First-principles data

With a learned potential, quasi-harmonic to first order, at constant pressure, without any electrons' part, on a structure that the potential relaxed and DFT didn't, we obtain for orthorhombic YAlO3 [Pnma, no. 62] a heat capacity at constant pressure at 300 K by a learned potential of 90.5 J/(mol K). Experimentally, it has a heat capacity of 91.3 J/(mol K) (298 K, quoted from Aggarwal et al.).